First-principles data

Q: What does r²SCAN give for monoclinic Ga$_{2}$Ca$_{3}$As$_{4}$ (C2/c)?
A: The V/N is 24.3 A^3/atom.

Task: estimate the r²SCAN result for tetragonal Ac$_{2}$YLaSb$_{2}$ (P-4m2).
Answer: V/N 35.1 A^3/atom

Q: What does r2SCAN+U+rVV10 give for rhombohedral NiVO$_{6}$H$_{6}$ (R3)?
A: The V/N is 7.4 A^3/atom.

Task: estimate the PBE result for tetragonal Hg$_{4}$CdTe$_{5}$ (I-4m2).
Answer: V/N 36.8 A^3/atom

Q: What does r2SCAN+U+rVV10 give for rhombohedral ThMnBr$_{6}$ (R3)?
A: The V/N is 33.1 A^3/atom.

Task: estimate the PET-OMat-S (machine-learned potential) result for tetragonal AlCoIrTi (P4mm).
Answer: V/N 13.6 A^3/atom

Q: What does r²SCAN give for cubic TlAsF$_{6}$ (Fm-3m)?
A: The V/N is 23.3 A^3/atom.

Task: estimate the r²SCAN result for CaN<sub>2</sub>Nb (#166).
Answer: V/N 12.1 A^3/atom

Q: What does r²SCAN give for HoAuCd (P-62m)?
A: The V/N is 22.2 A^3/atom.

Task: estimate the r²SCAN result for cubic TcKO$_{3}$ (Pm-3m).
Answer: V/N 11.7 A^3/atom

Q: What does r²SCAN give for orthorhombic BeZr (Cmcm)?
A: The V/N is 16.2 A^3/atom.

In experiments on Pd (Fm-3m), the volume is 14.71 Å³/atom (diffraction).
Task: estimate the GFN1-xTB (tight binding) result for cubic Pd (Fm-3m).
Answer: V/N 15.8 A^3/atom

Task: estimate the r2SCAN+rVV10 result for La3Co (P-3m1).
Answer: V/N 31.4 A^3/atom

Task: estimate the r²SCAN result for hexagonal AgYbAs (P-62m).
Answer: V/N 20.9 A^3/atom

As measured, AlTlF4 (P4/mmm) has a volume of 14.23 Å³/atom (diffraction).
Q: What does HSE06 give for monoclinic AlTlF$_{4}$ (C2/c)?
A: The V/N is 14.2 A^3/atom.

Q: What does PBEsol give for AlBN2 (R3m)?
A: The V/N is 8.2 A^3/atom.